Crystal	Space group	Method	Estimated Ce³⁺ 5d→4f emission energy [eV]
RbSrCO$_{3}$F	P-6m2, no. 187	an estimate of Ce³⁺'s light (r2SCAN+U ΔSCF and a learned potential's force constants, scaled to measurement)	3.74
Cs2NaYI6	P2_1/c	an estimate of Ce³⁺'s light (PBEsol ΔSCF and a learned potential's force constants, scaled to measurement)	3.27
Li8Sr3Ca3Si4N12	P1	an estimate of Ce³⁺'s light (PBEsol ΔSCF and a learned potential's force constants, scaled to measurement)	1.38
Y$_{3}$K$_{2}$BO$_{4}$N$_{2}$	R-3m, no. 166	an estimate of Ce³⁺'s light (PBEsol ΔSCF and a learned potential's force constants, scaled to measurement)	2.23